First-principles data

crystal, space group, system, functional, remark, static permittivity, measured
monoclinic Hf2ZrS6, C2/m, -, DFT (r2SCAN), -, 26.5, -
monoclinic Rb6W2MoO12, C2/m, -, DFT (r2SCAN), -, 6.3, -
orthorhombic WMoSe4, Pmma, "biaxial ε_∥ = +3%, (100) plane", PBE+D3(BJ), -, 14.5, -
cubic Zr3Pd4As4, P-43m, -, r2SCAN+rVV10, -, 20.6, -
SnOsS, Pmn21, -, DFT (PBEsol), -, 31.7, -
rhombohedral K2ClBr, R-3m, -, DFT (PBEsol), -, 5.3, -
orthorhombic Sn3Ge3N8, Imm2, -, r2SCAN+D3(BJ)-ATM, doubtful, 17.3, -
PbS, Pnma, -, r2SCAN+rVV10, -, 48.7, "PbS (phase not stated): static permittivity 175 (298 K, from measured phonon frequencies via Lyddane-Sachs-Teller relation)"
tetragonal lithium chlorite (LiClO2), P42/ncm, -, r2SCAN+rVV10, -, 4.1, -
rhombohedral MoPo3O9, R-3, -, r2SCAN+rVV10, -, 61.5, -
alpha-CsCl, Pm-3m, -, DFT (PBEsol), -, 8.3, static permittivity 7.2
vacancy-ordered double perovskite Cs2TeCl6, Fm-3m, -, DFT (PBEsol), -, 7.4, -